Computed values

When B20 RuSi is calculated with EV93, the calculated bandgap energy is 0.25 eV. In experiments on it, the band gap is 0.26 eV (electrical transport).